Calculated properties

## GdPdIn intermetallic (P-62m, hexagonal)
GGA-PBEsol results
DOS near EF (about ±0.2 eV): 0.735 states/eV per atom
spin polarization around the Fermi energy: -7.61 %
highest spin magnetic moment among all atomic sites: 7.010 μ_B

## WAl2Cu (P4/mmm)
r²SCAN results
DOS near EF (about ±0.2 eV): 0.452 states/eV per atom
mean Fermi velocity ⟨vF⟩: 6.319 10⁵ m/s
directionally averaged bare plasma frequency: 6.759 eV
Drude ħω_p (ab-plane component): 6.782 eV
intraband plasma energy for polarisation parallel to the c axis: 6.714 eV
directionally averaged resistivity–mean free path product: 8.448 10⁻¹⁶ Ω m²

## HfZr3C (Pm-3m)
BEEF-vdW results
DOS near EF (about ±0.2 eV): 1.176 states/eV per atom

## iron zirconium germanide (Fe6ZrGe4) (R-3m, rhombohedral), (0001) face, t_film = 6.6 Å
r²SCAN results
remark: not the ground state; doubtful
DOS near EF (about ±0.2 eV): 0.482 states/eV per atom
spin polarization around the Fermi energy: -7.59 %

## LaY4 intermetallic (I4/m, tetragonal)
r²SCAN results
DOS near EF (about ±0.2 eV): 1.627 states/eV per atom
directionally averaged bare plasma frequency: 2.869 eV
Drude ħω_p (ab-plane component): 2.582 eV
intraband plasma energy for polarisation parallel to the c axis: 3.370 eV
directionally averaged resistivity–mean free path product: 16.83 10⁻¹⁶ Ω m²
basal-plane resistivity scaling figure of merit (ρ0λ): 21.20 10⁻¹⁶ Ω m²

## Pd2Al (Cmc21), on the lattice of Au2Al
optB86b-vdW results
DOS near EF (about ±0.2 eV): 0.371 states/eV per atom

## Zr3TaC2N2 (R-3m, rhombohedral), (0001) in-plane biaxial strain of -1.5%
r²SCAN results
DOS near EF (about ±0.2 eV): 0.289 states/eV per atom
E_strain: 9.129 meV per atom
mean in-plane normal stress in the tension-positive convention: -8.281 GPa

## HfTiP (P-62m)
GGA-PBEsol results
DOS near EF (about ±0.2 eV): 0.892 states/eV per atom
modulus of rigidity (Hill average): 103.6 GPa
VRH Young's modulus: 259.3 GPa
elastic stiffness coefficient c11: 297.9 GPa
elastic stiffness coefficient c12: 107.5 GPa
elastic stiffness coefficient c13: 118.1 GPa

## PdAgZn2 (Fm-3m), (110) surface, 10.8 Å film
r²SCAN+D3(BJ) results
DOS near EF (about ±0.2 eV): 0.323 states/eV per atom

## rutile molybdenum dioxide
HSE results
DOS near EF (about ±0.2 eV): 0.073 states/eV per atom
spin polarization around the Fermi energy: 100 %
highest spin magnetic moment among all atomic sites: 1.354 μ_B

## MnFe5In4 intermetallic (P4/mmm, tetragonal)
GGA-PBEsol results
DOS near EF (about ±0.2 eV): 1.171 states/eV per atom
spin polarization around the Fermi energy: -51.44 %
highest spin magnetic moment among all atomic sites: 2.186 μ_B

## yttrium hafnium nitride (Y2Hf2N3) (C2/m, monoclinic), (010) face, t_film = 6.7 Å
HSE results
DOS near EF (about ±0.2 eV): 0.332 states/eV per atom

## calcium praseodymium sulfide (CaPr2S3) (P-3m1, trigonal), at the lattice parameters of CaLu2S3
GGA-PBEsol results
DOS near EF (about ±0.2 eV): 2.019 states/eV per atom
spin polarization around the Fermi energy: 84.80 %
highest spin magnetic moment among all atomic sites: 1.930 μ_B

## Ta2CrRu intermetallic (P4/mmm, tetragonal)
r²SCAN+SOC results
DOS near EF (about ±0.2 eV): 0.307 states/eV per atom

## Y2Pt3PdZn2 intermetallic (P3m1, trigonal)
WC results
DOS near EF (about ±0.2 eV): 0.393 states/eV per atom

## Co2PdNi2 intermetallic, (10-11) film, ≈9-Å-thick layer with the outermost Pd substituted by Ru, indices in the ordered crystal's lattice basis
r²SCAN results
DOS near EF (about ±0.2 eV): 1.025 states/eV per atom
spin polarization around the Fermi energy: -58.79 %
highest spin magnetic moment among all atomic sites: 2.032 μ_B

## V4Mo4Cr intermetallic (I4/mmm, tetragonal), (110) face, t_film = 12.8 Å
GGA-PBEsol results
DOS near EF (about ±0.2 eV): 0.764 states/eV per atom

## La2Mn2O3S2 (I4/mmm, tetragonal), at the lattice parameters of La2Fe2O3S2
WC results
DOS near EF (about ±0.2 eV): 0.357 states/eV per atom
spin polarization around the Fermi energy: 11.94 %
highest spin magnetic moment among all atomic sites: 4.082 μ_B

## NbRu2Ni (P4/mmm), -3.6% biaxial strain in the (100) plane
DFT-LDA results
DOS near EF (about ±0.2 eV): 0.873 states/eV per atom
mean Fermi velocity ⟨vF⟩: 4.100 10⁵ m/s

## titanium tantalum germanide (TiTaGe) (P4/nmm, tetragonal), at the lattice parameters of HfTaGe
r²SCAN results
DOS near EF (about ±0.2 eV): 0.549 states/eV per atom

## ruthenium antimonide (RuSb) (Pnma, orthorhombic)
DFT-LDA results
DOS near EF (about ±0.2 eV): 0.977 states/eV per atom

## Pt2Cu2Al (I4/mmm), on the lattice of Co2Cu2Al
r²SCAN results
remark: doubtful: it relaxed to a cell whose proportions differ from the given one's by over 8%
DOS near EF (about ±0.2 eV): 0.202 states/eV per atom

## MoIr3 intermetallic (P6_3/mmc, hexagonal)
GGA-PBEsol results
remark: doubtful
DOS near EF (about ±0.2 eV): 0.669 states/eV per atom

## chromium tetraphosphide (C2/c, monoclinic)
vdW-DF2 results
DOS near EF (about ±0.2 eV): 0.146 states/eV per atom

## PtPdGeSi (Pm, monoclinic)
GGA-PBEsol results
DOS near EF (about ±0.2 eV): 0.254 states/eV per atom

## iridium mercury oxide (IrHgO4) (P2/m, monoclinic)
HSE results
remark: doubtful: the run may have ended in a false, metastable or unconverged electronic or spin state
DOS near EF (about ±0.2 eV): 0.362 states/eV per atom

## Ta5AgIn4 (P4/mmm)
WC results
DOS near EF (about ±0.2 eV): 0.589 states/eV per atom

## Sc4HfAl2 intermetallic (R-3m, rhombohedral), (0001) face, t_film = 14.5 Å
GGA-PBEsol results
DOS near EF (about ±0.2 eV): 1.278 states/eV per atom

## calcium platinum arsenide (Ca2PtAs2) (C2/m, monoclinic)
GGA-PBEsol results
DOS near EF (about ±0.2 eV): 0.312 states/eV per atom
modulus of rigidity (Hill average): 31.92 GPa
VRH Young's modulus: 82.23 GPa
Poisson's ratio from the Hill-averaged bulk and shear moduli: 0.288
speed of sound (longitudinal, polycrystalline): 4.082 km s⁻¹
speed of sound (shear waves, polycrystal): 2.228 km s⁻¹

## MgSc2Au4In intermetallic (R-3m, rhombohedral), (11-20) face, t_film = 7.0 Å
AM05 results
DOS near EF (about ±0.2 eV): 0.566 states/eV per atom

## Sr2Cr3As2O2 (I-4m2, tetragonal), P = 4 GPa
mBEEF results
DOS near EF (about ±0.2 eV): 0.291 states/eV per atom
spin polarization around the Fermi energy: 15.46 %
highest spin magnetic moment among all atomic sites: 3.500 μ_B
observed: Sr2Cr3As2O2 (I4/mmm) at ambient pressure: ordered moment = 2.68 μB (for Cr, neutron powder diffraction)

## copper tin antimonide (CuSnSb2) (I-42d, tetragonal), P = 4.5 GPa
LAK results
DOS near EF (about ±0.2 eV): 0.471 states/eV per atom